Simulation summary

## Cd3Sc3As3SeS2 (Cm)
LDA results
mean atomic volume: 26.1 Å³ per atom

## Zr5Al2Sb (I4/mcm)
r2SCAN results
reflectivity (450 nm): 44 %
reflectivity (550 nm): 46 %
reflectivity (633 nm): 47 %
reflectivity (650 nm): 47 %

## Cu2Nb3Se6 (Cmc21)
r2SCAN results
mean atomic volume: 20.0 Å³ per atom

## BiCdPuO6 (P-31c)
r²SCAN+U results
theoretical electronic band gap: 1.62 eV

## Ba3YRhO6 (R-3c)
r2SCAN results
ratio of bulk to shear moduli (K/G): 2.01
speed of longitudinal sound waves: 5.26 km s⁻¹
transverse wave speed c_T: 2.88 km s⁻¹
mean sound velocity v_m: 3.21 km s⁻¹
θ_D: 379 K
minimal lattice thermal conductivity (k_min): 0.96 W m⁻¹ K⁻¹

## RaHAt (P4/nmm)
r²SCAN+rVV10 results
electron density-of-states effective mass: 0.48 m0
conduction band effective density of states N_c at 300 K: 8.3e+18 cm⁻³
energy separation between the two lowest conduction bands: 0.33 eV
effective hole mass: 0.70 m0
m_h* (DOS): 0.70 m0
VB effective density of states at 300 K: 1.5e+19 cm⁻³

## MgYZn2Pb (I-4m2)
r2SCAN results
remark: without LO-TO splitting
maximum zone-center phonon frequency (no LO-TO splitting): 260 cm^-1

## Sr2ZnAs2 (Ibam)
r²SCAN+rVV10 results
root-mean-square displacement of Sr along one axis at 0 K: 0.045 Å
root-mean-square displacement of Zn along one axis at 0 K: 0.047 Å
root-mean-square displacement of As along one axis at 0 K: 0.044 Å

## Li4Ba (P63/mmc)
r2SCAN results
dimensionless electron–phonon coupling (EPC) strength λ: 0.31
Σλ_ν/λ for the three lowest phonon branches (ν = 1–3): 12 %
superconducting transition temperature: 0.00 K
anisotropic T_c: 0.00 K
phonon-enhanced Sommerfeld coefficient: 9.1 mJ/(K² mol of formula units)
N_↑(E_F) + N_↓(E_F): 0.59 per eV per atom

## NiAs-type AlP (P63/mmc)
r2SCAN results
plasma energy ħω_p: 3.1 eV
root-mean-square Fermi velocity: 0.82 ×10⁶ m/s
N_↑(E_F) + N_↓(E_F): 0.09 per eV per atom
dimensionless electron–phonon coupling (EPC) strength λ: 0.28
electron–phonon transport coupling constant λ_tr: 0.30
energy below which phonons contribute 50% of the transport coupling constant λ_tr: 25 meV

## BaYZn2Ge2 (P-3m1)
PBEsol results
lowest optical phonon frequency at Γ (imaginary shown as negative): 57.56 cm^-1
ab-plane electron-phonon resistivity at 300 K: 50.38 uOhm cm
phonon-limited resistivity along the c axis at 300 K: 190.5 uOhm cm
dimensionless electron–phonon coupling λ_el-ph: 0.639
average distance an electron travels between collisions at 300 K: 2.858 nm

## Mg3BiN (Pm-3m), O on Bi's site
r²SCAN with HSE06 band edges results
(0/+1) donor level above the valence band: 1.04 eV
(0/+1) donor level below the conduction band: 0.22 eV

## ordered CdS0.25Se0.75 (R3m), +2% biaxial strain in the (0001) plane
r²SCAN+D3(BJ) results
E_strain: 5.986 meV atom⁻¹
average in-plane stress (tensile positive): 1.729 GPa

## CuIn3Sb2Te2 (P-4m2), holes in the valence band
r²SCAN + SOC results
remark: The undoped crystal's own electrons and holes change the coefficient by 10 μV/K or more up to 10¹⁹ per cm³ at 300 K, up to 10¹⁹ at 600 K and up to 10²⁰ at 900 K, and the second set's often at heavier doping and lower temperature too. Those values, of which some even have their sign reversed, hang on the gap, and on giving electrons and holes the same relaxation time. r2SCAN usually makes a gap too narrow
300 K Seebeck coefficient when doped to 1e+19 carriers per cubic centimeter: 207 uV/K
300 K Seebeck coefficient when doped to 1e+20 carriers per cubic centimeter: 89 uV/K
300 K Seebeck coefficient when doped to 1e+21 carriers per cubic centimeter: 19 uV/K

## ZrIr6Ga5 (Cmmm)
r2SCAN results
theoretical electronic band gap: 0.00 eV

## (SCl3)(AsF6) (P212121)
r²SCAN+rVV10 results
As–F nearest-neighbor distance: 1.73 Å
S–Cl nearest-neighbor distance: 1.98 Å

## ordered W0.75Mo0.25Te2 (P-6m2)
r²SCAN+rVV10 results
elastic stiffness constant C11: 137 GPa
elastic stiffness constant C12: 28.3 GPa
elastic stiffness constant C13: 11.2 GPa
elastic stiffness constant C33: 44.2 GPa
elastic stiffness constant C44: 18.8 GPa

## RbPb2Br5 (I4/mcm), on the r2SCAN+rVV10 structure
PBEsol-1/2 results
theoretical electronic band gap: 4.29 eV
expt.: optical gap 3.47 eV (polarized optical absorption edge)

## GdBi2O4Cl (P4/mmm), (102) surface plane, terminated by O over O and Bi, from the bulk band edges
HSE06 results
valence band maximum below the vacuum level: 6.44 eV

## Cr2F7 (Imma)
r²SCAN+U results
root-mean-square displacement of Cr along one axis at 0 K: 0.041 Å
root-mean-square displacement of F along one axis at 0 K: 0.066 Å

## SrIrF6 (Fm-3m)
r²SCAN and HSE06 results
remark: has imaginary modes
ε_s: 3.9

## BaB4O7 (Pmn21)
r2SCAN results
root-mean-square displacement of Ba along one axis at 0 K: 0.034 Å
root-mean-square displacement of B along one axis at 0 K: 0.049 Å
root-mean-square displacement of O along one axis at 0 K: 0.049 Å

## Nb3AuGa (P213)
r2SCAN results
interband part of Im ε(ω) at a photon energy of 0.5 eV: 102
interband part of Im ε(ω) at a photon energy of 0.75 eV: 71
interband part of Im ε(ω) at a photon energy of 1 eV: 48
interband part of Im ε(ω) at a photon energy of 1.25 eV: 42
interband part of Im ε(ω) at a photon energy of 1.5 eV: 41
interband part of Im ε(ω) at a photon energy of 2 eV: 30

## SiO2(001) (P41212)/rhombohedral AlF3(01-12) stack
r²SCAN+rVV10 results
minimum interfacial distance: 1.67 Å
interface dipole potential: -0.72 eV